First-principles data

r²SCAN predicts that Sr₂TiO₄ (strontium orthotitanate) in P2₁/c (at 300 K) has an a-axis lattice thermal conductivity of 1.7 W/m·K, a lattice thermal conductivity along the b axis of 2.3 W/m·K and a lattice thermal conductivity along the c axis of 1.8 W/m·K. As measured, Sr2TiO4 (I4/mmm) has a thermal conductivity of 2.9 W/(m K) (film, 200 nm, along c, 295 K, time-domain thermoreflectance).

rVV10 gives C₄₂F₂₈ in P1̄ a volume of 12.1 A^3/atom.

HSE gives KAgVBr₆ in C2 a magnitude of the largest V magnetic moment within atomic spheres of 1.82 Bohr magnetons, a magnitude of the largest Ag magnetic moment within atomic spheres of 0.32 Bohr magnetons and a magnitude of the largest Br magnetic moment within atomic spheres of 0.15 Bohr magnetons.

GGA-PBEsol gives HfCoB₃ in Cmcm a ΔEf of -0.74 eV per atom.

r²SCAN gives ordered InAs₀.₅P₀.₅ in I4̄2d (temperature: 600) a c-axis lattice thermal conductivity at 600 K from the Boltzmann transport equation with r2SCAN of 14.99 W/m·K.

r2SCAN shifted to the HSE06 gap gives Pa₂N₃F in C2/m a long-wavelength refractive index of 2.78, an optical dielectric constant of 7.70, an index of refraction at 589 nm of 2.99, a birefringence Δn at long wavelengths of 0.059, an optical anisotropy Δn (589 nm) of 0.077 and a Vd of 9.5.

r²SCAN gives Fr2Mg3H8 in C2/m a ΔEf of -0.26 eV per atom.

GGA-PBEsol gives TiPdGe in F-43m a frequency of the lowest Γ-point optical mode (negative values denote imaginary frequencies) of 208.6 cm-1, a ⟨ε∞⟩ of 21.49, a directionally averaged long-wavelength refractive index of 4.636 and a refractive index difference ne − no of 0.000.

r²SCAN predicts that AlCrRhO₆ in P4₂nm has a plasma energy of 1.63 eV, a Fermi velocity vF (rms) of 1.93 ×10⁵ m/s, a resistivity–mean free path product (ρλ) of 37.1 ×10⁻¹⁶ Ω m², an ωp,min of 1.40 eV, a largest principal plasma frequency of 2.02 eV and a resistivity × MFP along the best axis of 24.6 ×10⁻¹⁶ Ω m².

r²SCAN gives NiPd₂Pt₂ in I4/mmm an interband ε2 at 3 eV of 11 and an interband ε2 at 5 eV of 4.7.

HSE06 + spin-orbit coupling gives the InₓGa₁₋ₓN (x = 0.25)–InₓAl₁₋ₓN (x = 0.25) heterointerface, strained to In₀.₃₁₂₅Ga₀.₆₈₇₅N (0001) a computed band gap of In₀.₂₅Ga₀.₇₅N of 2.229 eV and a computed band gap of In₀.₂₅Al₀.₇₅N of 3.371 eV.

r²SCAN gives Mg₈AgZn₂ in Immm an Ag 4d projected DOS at the Fermi level (states/eV per Ag atom) of 0.022 and a Zn 3d projected DOS at the Fermi level (states/eV per Zn atom) of 0.003.

r2SCAN+rVV10 gives amorphous Y₁₄.₇Zr₁₃.₆Hf₇.₅O₆₄.₂ (remark: a learned potential made the glass) a mass per unit volume of 6.18 g/cm^3.

r2SCAN+rVV10 gives Cs₃PrEr₂Te₆ in C2/m a Cs 5p orbital occupancy per atom of 6.0, a barycentre of the filled part of the Cs 5p band referenced to the valence band edge Ev of -8.71 eV, a Pr 5d orbital occupancy per atom of 1.8, an Er 5d orbital occupancy per atom of 1.8, a Te 5s orbital occupancy per atom of 1.7 and a barycentre of the filled part of the Te 5s band referenced to the valence band edge Ev of -10.16 eV.

r2SCAN+rVV10 predicts that TlSrZnBr₅ in C2/c has a Zn–Br nearest-neighbor distance of 2.41 angstrom, a Sr–Br nearest-neighbor distance of 2.91 angstrom and a Tl–Br nearest-neighbor distance of 3.16 angstrom.

r²SCAN predicts that La₃Pd₂Cu₃ in Cmcm has a plasma energy of 2.68 eV, a Fermi velocity vF (rms) of 3.11 ×10⁵ m/s, a resistivity–mean free path product (ρλ) of 23.6 ×10⁻¹⁶ Ω m², an ωp,min of 2.18 eV, a largest principal plasma frequency of 2.97 eV and a resistivity × MFP along the best axis of 18.1 ×10⁻¹⁶ Ω m².